Calculated properties

r2SCAN+rVV10 predicts that SrIn2Bi2 (Cmcm) has an interband ε2 (3 eV) of 14 and an interband ε2 (5 eV) of 4.1.
r²SCAN predicts that RbBePO4 (rubidium beryllium phosphate) (Pna21) has a calculated band gap of 5.96 eV.
r²SCAN predicts that Fe2Co3Ni4 (C2/m) has a mean Bader charge (Fe) of 0.36 e, a mean Bader charge (Co) of 0.01 e and a mean Bader charge (Ni) of -0.18 e.
r²SCAN predicts that Na2ZnS2 (Ibam) has a hole mass (along c) of 1.3 m_e, a hole mass (along b) of 1.6 m_e and a hole mass (along a) of 2.2 m_e.
GGA-PBEsol predicts that Hf6CuZn5 (Immm) has a lowest optical phonon at the zone centre (negative if imaginary) of 36.02 cm⁻¹.
r²SCAN gives luzonite-type Ga0.75Al0.25As a rms displacement along one axis at 0 K (Ga) of 0.043 Å, a rms displacement along one axis at 0 K (Al) of 0.051 Å and a rms displacement along one axis at 0 K (As) of 0.040 Å.
r²SCAN predicts that LaMnIrSi2 (I-4m2) has a net moment of 0.00 μB per atom.
HSE06 gives LiPmTe2 (R-3m) (remark: 4f levels left out) a calculated band gap of 1.36 eV.
r2SCAN+rVV10 predicts that NaLiTe (Pnma) has a volume of 24.1 Å³ per atom. Measurements on it find a volume of 25.07 Å³/atom (diffraction).
r²SCAN gives Ti4C2Se (Cmcm) a field gradient Vzz (C) of -0.51 ×10²¹ V/m², a field gradient's asymmetry (C) of 0.70, a field gradient Vzz (Se) of -8.86 ×10²¹ V/m² and a field gradient's asymmetry (Se) of 0.63.
r2SCAN+SOC gives electrons in KTbGeS4 (P21) a highest power factor over relaxation time (300 K) of 11 ×10¹⁰ W/(m K² s), a highest power factor over relaxation time (600 K) of 18 ×10¹⁰ W/(m K² s) and a highest power factor over relaxation time (900 K) of 23 ×10¹⁰ W/(m K² s).
GGA-PBEsol predicts that Ta2Li (P21/m) (at 15 GPa) has a volume of 15.0 Å³ per atom.
r2SCAN+rVV10 with HSE06 band edges predicts that full-Heusler Co2FeAl(100) on a tetragonal Zn3P2(001) substrate (remark: this method failed a lab check: a barrier's change between two metals on one substrate) has an electron barrier of 0.79 eV and a hole barrier of 0.38 eV.
HISS predicts that C5FeO5 (C2/c) (+2% biaxial strain in the (001) plane) (remark: doubtful) has a hole mass (harmonic mean over directions) of 7.271 m_e.
PET-OMat-S (machine-learned potential) predicts that AgPbInS3 (Cm) has an energy of formation of -0.41 eV per atom.
r²SCAN predicts that Fe4Ni5Pt3 (P-1) has a states at the Fermi level per eV per atom of its element (Fe 3d) of 0.69, a states at the Fermi level per eV per atom of its element (Ni 3d) of 0.77 and a states at the Fermi level per eV per atom of its element (Pt 5d) of 0.33.
HSE06+SOC gives electrons in Ca2Ta2O7 (calcium pyrotantalate) (C2/m) a Seebeck coefficient at 900 K (doping 1e+18 per cm³) of -804 μV/K, a Seebeck coefficient at 900 K (doping 1e+19 per cm³) of -606 μV/K, a Seebeck coefficient at 900 K (doping 1e+20 per cm³) of -407 μV/K and a Seebeck coefficient at 900 K (doping 1e+21 per cm³) of -205 μV/K.
MACE-MPA-0 (machine-learned potential) gives SnPtTe4 (P2/m) a volume of 28.3 Å³ per atom.
r²SCAN predicts that Dy3CuGeS7 (P63) (remark: 4f levels left out) has a switching barrier upper bound of 289 meV/atom, a polar well depth upper bound of 250 meV/atom, an ideal switching field upper bound of 239 MV/cm and a non-polar reference's energy above the crystal of 250 meV/atom.
r²SCAN predicts that Ca2La3Sn3 (P63/mcm) has an electrons per atom (filled shells, La 5d) of 2.1, a band centre from the Fermi level (filled shells, La 5d) of -1.49 eV, an electrons per atom (filled shells, La 4f) of 0.1, a band centre from the Fermi level (filled shells, La 4f) of -1.00 eV, an electrons per atom (filled shells, Sn 5s) of 1.5 and a band centre from the Fermi level (filled shells, Sn 5s) of -6.83 eV.
r²SCAN gives AgCrTiS4 (P2) an electrons per atom (filled shells, S 3p) of 4.7 and a band centre from the valence band top (filled shells, S 3p) of -3.32 eV.
r²SCAN predicts that Hf4PdZn (Cmmm) has a unscreened plasma energy of free electrons of 2.98 eV, a least unscreened plasma energy over polarisations of 2.88 eV, a lowest plasmon of 15.93 eV, a sunlight absorbed by an opaque piece of 43 %, a daylight through a 10 nm film of 22 % and a width of hyperbolic range of 0.00 eV.
r²SCAN gives Ga2SiSe (I-42d) (remark: signs depend on the cell's orientation) an ions' part of the Pockels coefficient (r63) of 0.06 pm/V and an ions' part of the Pockels coefficient (r41) of -0.21 pm/V.
r2SCAN+rVV10 predicts that Ag2BeGeS4 (I-4) has a density of 4.53 g/cm³, an energy above competing phases of -2 meV/atom and a cohesive energy of 3.86 eV/atom.
r²SCAN predicts that ScVCo (Imma) has an interband ε2 (3 eV) of 18 and an interband ε2 (5 eV) of 8.1.
r2SCAN with HSE06 band edges predicts that F replacing O in Lu2WO6 (P2/c) (site 4g at 0.01 0.14 0.89, in the growth that favours it most) (remark: further charges may be stable) has a formation energy with Fermi level in mid gap of -0.54 eV.
r2SCAN+rVV10 predicts that ordered In0.5Al0.5S (C2/m) (at 300 K) has a lattice thermal conductivity (a) of 1.1 W/(m K), a lattice thermal conductivity (b) of 4.5 W/(m K) and a lattice thermal conductivity (c) of 1.1 W/(m K).
r2SCAN+rVV10 gives Rb2MnNp2Te6 (C2/m) a spin polarisation of current of 100 %.
r2SCAN+rVV10 gives Y3ZnS (Pnma) a quadrupole coupling size (S) of 1.32 MHz and a highest NQR line (S) of 0.725 MHz.
PBEsol on HSE06 bands gives electrons in B3 beryllium telluride (remark: The power factor isn't converged with the carriers' mesh of wavevectors) a drift mobility at 300 K of 430 cm²/(V s), a weighted mobility at 300 K of 420 cm²/(V s), a diffusion coefficient at 300 K of 11 cm²/s, a momentum relaxation time at 300 K of 90 fs, an acoustic branches share of resistance to nearest 5 percent of 30 and a conductivity mass at 300 K of 0.37 m_e.
r²SCAN gives LaMgGa3 (I-4m2) a shear modulus of 38.1 GPa, a Young's modulus of 96.0 GPa, a Poisson ratio of 0.26, a density of 5.84 g/cm³, a hydrostatic bulk modulus of 66.6 GPa and a universal anisotropy index of 0.13.
r²SCAN predicts that the (221) surface of Hf4NiGa (P4/mcc) has a surface energy of 2.11 J/m².